DFT results

We ran r²SCAN+D3(BJ) on HfZrTi$_{2}$S$_{4}$Se$_{4}$ (space group C2/m) and found that its V/N is 22 A^3/atom. We ran LDA on Zr$_{2}$AlC (space group R-3m) and found that its V/N is 16 A^3/atom. We ran r2SCAN on BaAg(SO$_{4}$)$_{2}$ (space group P-1) and found that its V/N is 14 A^3/atom. We ran r2SCAN on Ag$_{2}$CdSnSTe$_{3}$ (space group Cm) and found that its V/N is 31 A^3/atom. We ran r²SCAN+U+rVV10 on K$_{2}$VO(SeO$_{4}$)$_{2}$ (space group Cc) and found that its V/N is 14 A^3/atom. We ran PBEsol on Cu2SnS3 (space group Imm2) and found that its V/N is 20 A^3/atom. When Cu2SnS3 (Cc) is measured, the volume is 20.11 Å³/atom (diffraction). We ran HSE06 on Pb$_{2}$FeNbO$_{6}$ (space group Fm-3m) (remark: not the ground state) and found that its V/N is 13 A^3/atom. We ran PBEsol on TiHfNbIr (space group F-43m) and found that its V/N is 16 A^3/atom. We ran r2SCAN on Ti$_{4}$InGaC$_{2}$ (space group P-6m2) and found that its V/N is 14 A^3/atom. When Ba2GdInSe5 (space group Cmc21) is calculated with PBE+D3, the V/N is 29 A^3/atom. In experiments on it, the volume is 29.57 Å³/atom (153 K, diffraction). We ran rev-vdW-DF2 on Bi2Sb2STe5 (space group P2/m) and found that its V/N is 33 A^3/atom. When C$_{4}$H$_{12}$Br$_{6}$O$_{4}$Ta$_{2}$ (space group P-1) (-3% biaxial strain in the (001) plane) is calculated with HSE06+D3, the V/N is 15 A^3/atom. When unstrained C4H12Br6O4Ta2 (P-1) is measured, the volume is 14.38 Å³/atom (100 K, diffraction).